Calculated properties

EuSe2 (space group I4/mcm)
functional: r2SCAN+D4
enthalpy of formation: -1.58 eV per atom

Mg5Pd2 (space group Ibam)
functional: r2SCAN
enthalpy of formation: -0.44 eV per atom
measured: Mg5Pd2 (Mg5Pd2 intermetallic, P63/mmc): formation enthalpy -0.485 eV/atom (298 K, solution calorimetry in liquid Al)

HfZr2Se6 (space group P-3m1)
functional: r2SCAN
enthalpy of formation: -1.57 eV per atom

Ta6SnSb (space group Pm-3)
functional: r2SCAN
enthalpy of formation: -0.13 eV per atom

Ta2W2Ag (space group I4/mmm)
functional: LAK
remark: doubtful: it relaxed to a cell whose proportions differ from the given one's by over 8%
enthalpy of formation: 0.30 eV per atom

CsNaK2I4 (space group P2/m)
functional: PBEsol
enthalpy of formation: -1.56 eV per atom

Ti5Sn (space group Cmmm)
functional: LDA
remark: doubtful: it includes the strain energy of another functional's geometry
enthalpy of formation: -0.20 eV per atom

Ti8Rh (space group I4/mmm)
functional: r2SCAN
enthalpy of formation: -0.14 eV per atom

SrZn15S16 (space group P3m1)
functional: r2SCANh
enthalpy of formation: -1.05 eV per atom

Bi2SO5 (space group P1)
functional: SevenNet-l3i5 (machine-learned potential)
enthalpy of formation: -1.24 eV per atom

Cu2GeSe4 (space group I-42m)
functional: r2SCAN
enthalpy of formation: -0.22 eV per atom

Ni2FeO2(BO3) (space group Pbam)
functional: r2SCAN+U
enthalpy of formation: -1.80 eV per atom

CrO3 (space group Ama2)
functional: r2SCAN+rVV10
enthalpy of formation: -1.66 eV per atom
measured: formation enthalpy -140 kcal/mol, or -1.52 eV/atom (298 K)

Zr4N3 (space group C2/m)
functional: r2SCAN
enthalpy of formation: -1.71 eV per atom

VWIr2 (space group Cmmm)
functional: TPSS
enthalpy of formation: -0.38 eV per atom

Ni6IrZn (space group P4/mmm)
functional: r2SCAN
enthalpy of formation: -0.06 eV per atom